| compound | space group | case | method | remark | result | measured |
|---|---|---|---|---|---|---|
| CaPd2P2 | Fmmm | - | DFT-PBEsol | - | directionally averaged linear coefficient of thermal expansion (CTE) at room temperature 13.93 ppm/K; Grüneisen constant γ at room temperature 2.228; isobaric heat capacity at room temperature 119.45 J/(mol K); third-law entropy at 298.15 K 161.00 J/(mol K) | - |
| tetragonal ZrTaC<sub>2</sub> | P4/mmm | - | DFT-PBEsol | - | directionally averaged linear coefficient of thermal expansion (CTE) at room temperature 5.612 ppm/K; Grüneisen constant γ at room temperature 1.840; isobaric heat capacity at room temperature 75.40 J/(mol K); third-law entropy at 298.15 K 73.64 J/(mol K) | - |
| BaPb3F8 | Pm-3m | - | PET-OMAD-S (machine-learned potential) | - | directionally averaged linear coefficient of thermal expansion (CTE) at room temperature 29.13 ppm/K; Grüneisen constant γ at room temperature 2.879; isobaric heat capacity at room temperature 305.0 J/(mol K); third-law entropy at 298.15 K 450.4 J/(mol K) | - |
| AlB2-type titanium diboride (TiB2) | P6/mmm | - | DFT-PBEsol | - | directionally averaged linear coefficient of thermal expansion (CTE) at room temperature 4.671 ppm/K; Grüneisen constant γ at room temperature 1.284; isobaric heat capacity at room temperature 43.71 J/(mol K); third-law entropy at 298.15 K 27.207 J/(mol K) | linear thermal expansion coefficient = 7.5 10⁻⁶/K (approximate mean value), heat capacity = 10.58 cal/(mol K) (298 K), standard entropy = 28.5 J/(mol K) (298.15 K) |
| SnSi3 | P-4m2 | - | PET-OMAD-S (machine-learned potential) | - | directionally averaged linear coefficient of thermal expansion (CTE) at room temperature 3.003 ppm/K; Grüneisen constant γ at room temperature 0.419; isobaric heat capacity at room temperature 85.84 J/(mol K); third-law entropy at 298.15 K 105.96 J/(mol K) | - |
| B1 rubidium fluoride (RbF) | - | at 1 GPa | DFT-PBEsol | - | directionally averaged linear coefficient of thermal expansion (CTE) at room temperature 28.17 ppm/K; Grüneisen constant γ at room temperature 1.553; isobaric heat capacity at room temperature 49.80 J/(mol K); third-law entropy at 298.15 K 78.36 J/(mol K) | RbF (Fm-3m) at ambient pressure: linear thermal expansion coefficient = 27.5 10⁻⁶/K (295 K), Grüneisen parameter = 1.43, heat capacity = 12.6 cal/(mol K) (298 K), standard entropy = 18 cal/(mol K) (298 K) |
| rock-salt rubidium bromide (RbBr) | Fm-3m | - | DFT-PBEsol | - | directionally averaged linear coefficient of thermal expansion (CTE) at room temperature 39.38 ppm/K; Grüneisen constant γ at room temperature 1.607; isobaric heat capacity at room temperature 52.22 J/(mol K); third-law entropy at 298.15 K 108.18 J/(mol K) | linear thermal expansion coefficient = 36.98 10⁻⁶/K (rock-salt, single crystal, 270 K, interferometry), Grüneisen parameter = 1.43 (NaCl structure, 298 K, thermodynamic), heat capacity = 52.8 J/(mol K) (298.15 K), standard entropy = 109.96 J/(mol K) (298 K) |
| NaH | Fm-3m | - | DFT-PBE | doubtful | directionally averaged linear coefficient of thermal expansion (CTE) at room temperature 37.42 ppm/K; Grüneisen constant γ at room temperature 1.287; isobaric heat capacity at room temperature 36.14 J/(mol K); third-law entropy at 298.15 K 38.96 J/(mol K) | linear thermal expansion coefficient = 64 10⁻⁶/K (300 to 673 K), heat capacity = 36.39 J/(mol K) (298 K), standard entropy = 40 J/(mol K) (cubic, 298 K) |
| NaCl-type sodium iodide (NaI) | - | - | DFT-PBE | - | directionally averaged linear coefficient of thermal expansion (CTE) at room temperature 47.42 ppm/K; Grüneisen constant γ at room temperature 1.847; isobaric heat capacity at room temperature 52.98 J/(mol K); third-law entropy at 298.15 K 101.10 J/(mol K) | linear thermal expansion coefficient = 45.5 10⁻⁶/K (293 K), Grüneisen parameter = 1.71 (NaCl structure, from thermal data), heat capacity = 52.1 J/(mol K) (298 K), standard entropy = 98.53 J/(mol K) (298 K) |
| rock-salt YN | Fm-3m | - | DFT-PBEsol | - | directionally averaged linear coefficient of thermal expansion (CTE) at room temperature 8.241 ppm/K; Grüneisen constant γ at room temperature 1.754; isobaric heat capacity at room temperature 42.10 J/(mol K); third-law entropy at 298.15 K 42.08 J/(mol K) | heat capacity = 39.3 J/(mol K) (298 K), standard entropy = 37.67 J/(mol K) (298 K) |
| cubic ordered Mo<sub>3</sub>Si<sub>0.5</sub>Ge<sub>0.5</sub> | Pm-3 | - | PET-OMAD-S (machine-learned potential) | - | directionally averaged linear coefficient of thermal expansion (CTE) at room temperature 5.978 ppm/K; Grüneisen constant γ at room temperature 1.665; isobaric heat capacity at room temperature 91.64 J/(mol K); third-law entropy at 298.15 K 105.52 J/(mol K) | - |
| HfZr3Ni4Sn4 | P-43m | - | DFT-PBEsol | - | directionally averaged linear coefficient of thermal expansion (CTE) at room temperature 8.021 ppm/K; Grüneisen constant γ at room temperature 1.563; isobaric heat capacity at room temperature 284.4 J/(mol K); third-law entropy at 298.15 K 377.8 J/(mol K) | - |
| CsRbCl2 | P4/mmm | - | DFT-PBEsol | - | directionally averaged linear coefficient of thermal expansion (CTE) at room temperature 38.15 ppm/K; Grüneisen constant γ at room temperature 1.677; isobaric heat capacity at room temperature 103.92 J/(mol K); third-law entropy at 298.15 K 202.92 J/(mol K) | - |
| ZnHgS2 | P-4m2 | - | PET-OMAD-S (machine-learned potential) | - | directionally averaged linear coefficient of thermal expansion (CTE) at room temperature 5.655 ppm/K; Grüneisen constant γ at room temperature 0.658; isobaric heat capacity at room temperature 92.48 J/(mol K); third-law entropy at 298.15 K 145.24 J/(mol K) | - |
| face-centered cubic gold (Au) | - | at 12 GPa | DFT-PBEsol | - | directionally averaged linear coefficient of thermal expansion (CTE) at room temperature 9.690 ppm/K; Grüneisen constant γ at room temperature 2.764; isobaric heat capacity at room temperature 25.11 J/(mol K); third-law entropy at 298.15 K 43.93 J/(mol K) | Au (Fm-3m) at ambient pressure: linear thermal expansion coefficient = 14.1 10⁻⁶/K (293 K, selected literature value), heat capacity = 25.4 J/(mol K) (298.15 K, evaluated compilation), standard entropy = 47.4 J/(mol K) (298.15 K, evaluated compilation); Au (fcc, Fm-3m) at ambient pressure: Grüneisen parameter = 3.03 |
| tetragonal ordered Mg<sub>0.5</sub>Cd<sub>0.5</sub>O | P4/mmm | - | DFT (LDA) | - | directionally averaged linear coefficient of thermal expansion (CTE) at room temperature 14.83 ppm/K; Grüneisen constant γ at room temperature 2.337; isobaric heat capacity at room temperature 43.78 J/(mol K); third-law entropy at 298.15 K 47.82 J/(mol K) | - |
| monoclinic niobium diarsenide (NbAs2) | C2/m | - | DFT-PBEsol | - | directionally averaged linear coefficient of thermal expansion (CTE) at room temperature 6.872 ppm/K; Grüneisen constant γ at room temperature 1.318; isobaric heat capacity at room temperature 69.72 J/(mol K); third-law entropy at 298.15 K 85.50 J/(mol K) | - |
| rock-salt cesium chloride (CsCl) | Fm-3m | - | DFT-PBEsol | - | directionally averaged linear coefficient of thermal expansion (CTE) at room temperature 36.31 ppm/K; Grüneisen constant γ at room temperature 1.625; isobaric heat capacity at room temperature 51.82 J/(mol K); third-law entropy at 298.15 K 104.64 J/(mol K) | CsCl (Pm-3m): linear thermal expansion coefficient = 50 10⁻⁶/K (298 K), Grüneisen parameter = 1.97 (at normal volume (V/V0 = 1)); CsCl (bcc, Pm-3m): heat capacity = 52.5 J/(mol K) (298 K); CsCl (cubic, Pm-3m): standard entropy = 101.2 J/(mol K) (298 K) |
| cubic Sc<sub>3</sub>TiRu<sub>4</sub> | Im-3m | - | DFT-PBEsol | - | directionally averaged linear coefficient of thermal expansion (CTE) at room temperature 8.563 ppm/K; Grüneisen constant γ at room temperature 1.766; isobaric heat capacity at room temperature 191.68 J/(mol K); third-law entropy at 298.15 K 241.04 J/(mol K) | - |
| cubic potassium tantalate (KTaO3) | Pm-3m | - | PET-OMAD-S (machine-learned potential) | - | directionally averaged linear coefficient of thermal expansion (CTE) at room temperature 6.814 ppm/K; Grüneisen constant γ at room temperature 1.482; isobaric heat capacity at room temperature 102.40 J/(mol K); third-law entropy at 298.15 K 110.90 J/(mol K) | linear thermal expansion coefficient = 6.8 10⁻⁶/K (single crystal), Grüneisen parameter = 1.4 (cubic perovskite, 298 K), heat capacity = 100 J/(mol K) (powder, 303.15 K, differential scanning calorimetry) |
| rock-salt rubidium hydride (RbH) | - | - | PET-OMAD-S (machine-learned potential) | doubtful | directionally averaged linear coefficient of thermal expansion (CTE) at room temperature 31.42 ppm/K; Grüneisen constant γ at room temperature 1.056; isobaric heat capacity at room temperature 39.92 J/(mol K); third-law entropy at 298.15 K 64.90 J/(mol K) | - |
| CsCl-type LaTl | Pm-3m | - | DFT (LDA) | - | directionally averaged linear coefficient of thermal expansion (CTE) at room temperature 12.15 ppm/K; Grüneisen constant γ at room temperature 1.524; isobaric heat capacity at room temperature 51.28 J/(mol K); third-law entropy at 298.15 K 110.32 J/(mol K) | - |
| hexagonal niobium carbide (NbC) | P6<sub>3</sub>/mmc | - | DFT-PBEsol | - | directionally averaged linear coefficient of thermal expansion (CTE) at room temperature 5.377 ppm/K; linear thermal expansion coefficient perpendicular to the c axis at room temperature 4.838 ppm/K; linear thermal expansion coefficient parallel to the c axis at room temperature 6.455 ppm/K; Grüneisen constant γ at room temperature 1.803; isobaric heat capacity at room temperature 37.66 J/(mol K); third-law entropy at 298.15 K 35.06 J/(mol K) | NbC (Fm-3m): heat capacity = 8.92 cal/(mol K) (298 K), standard entropy = 35.4 J/(mol K) (298 K); NbC (face-centred cubic, Fm-3m): linear thermal expansion coefficient = 6.84 10⁻⁶/K; NbC (fcc (γ), Fm-3m): linear thermal expansion coefficient = 6.6 10⁻⁶/K |
| hcp magnesium (Mg) | P6<sub>3</sub>/mmc | - | DFT-PBEsol | - | directionally averaged linear coefficient of thermal expansion (CTE) at room temperature 23.08 ppm/K; Grüneisen constant γ at room temperature 1.498; isobaric heat capacity at room temperature 24.51 J/(mol K); third-law entropy at 298.15 K 31.59 J/(mol K) | linear thermal expansion coefficient = 25.2 10⁻⁶/K (hcp, polycrystal, 293 K), Grüneisen parameter = 1.51 (expansion), heat capacity = 24.91 J/(mol K) (hcp, 293 K), standard entropy = 32.7 J/(mol K) (hcp, 298 K) |